{"formula": "orthorhombic Mg4Ag3Ca3F17", "sg": "Pmc21, orthorhombic", "case": "ion: Mn2+", "xc": "a hybrid's calculation of manganese's light (HSE06 ΔSCF on r²SCAN+U's structure, scaled to measurement)", "energy of Mn²⁺'s emission [eV]": 2.44}
{"formula": "tetragonal magnesium aluminum oxide", "sg": "I41/amd, tetragonal", "xc": "a hybrid's calculation of manganese's light (HSE06 ΔSCF on r²SCAN+U's structure, scaled to measurement)", "energy of Mn²⁺'s emission [eV]": 2.23}